Computed values

r2SCAN run on nine-layer rhombohedral barium ruthenium trioxide (remark: the magnetic order is undecided) finished: maximum local magnetic moment = 0.87 μ_B, saturation magnetisation μ_0M_s = 0.11 T, modulus of the electron spin polarization P(EF) = 93 % [measured: BaRuO3 (3C cubic perovskite, Pm-3m): saturation moment per atom 0.16 μB]
r2SCAN run on CsW2O6 [Fd-3m] finished: maximum local magnetic moment = 0.23 μ_B, saturation magnetisation μ_0M_s = 0.08 T, lowest energy among non-FM spin configurations, referenced to FM = 11 meV per magnetic atom
r2SCAN run on TiFeGe [P-62m] finished: maximum local magnetic moment = 2.29 μ_B, saturation magnetisation μ_0M_s = 0.00 T, modulus of the electron spin polarization P(EF) = 0.00 %, lowest energy among non-FM spin configurations, referenced to FM = -79 meV per magnetic atom
r2SCAN run on LiTl2CrF6 [R-3m] (remark: the magnetic order is undecided) finished: maximum local magnetic moment = 2.41 μ_B, saturation magnetisation μ_0M_s = 0.25 T, lowest energy among non-FM spin configurations, referenced to FM = -2 meV per magnetic atom